First-principles data

Calculations on NbS8WZr2 (P3m1) with r2SCAN+D3(BJ) yield a lattice constant a of 3.399 Å, a lattice constant c of 24.61 Å, a density of 4.825 g/cm³, a mean distance to the nearest neighbour of 2.505 Å, a shortest distance from S to its first shell of neighbours of 2.462 Å and a longest distance from S to its first shell of neighbours of 2.540 Å.
With DFT-HSE06, we obtain for Sr2TaNbN2O4 (P4cc) (at 5 GPa) a lattice constant a of 5.530 Å, a lattice constant c of 8.375 Å, a density of 7.018 g/cm³, a mean distance to the nearest neighbour of 2.044 Å, a shortest distance from N to its first shell of neighbours of 1.815 Å and a longest distance from N to its first shell of neighbours of 1.872 Å.
Calculations on ILi6O5P (F-43m) with DFT-HSE06 yield a lattice constant a of 8.399 Å, a density of 3.133 g/cm³, a mean distance to the nearest neighbour of 1.870 Å, a shortest distance from I to its first shell of neighbours of 2.974 Å and a longest distance from I to its first shell of neighbours of 2.974 Å.
Experimentally, Ni2ZrAl (Fm-3m) has a = 6.12 Å. With vdW-DF-cx, we obtain for Ni2ZrAl (Fm-3m) a lattice constant a of 6.072 Å.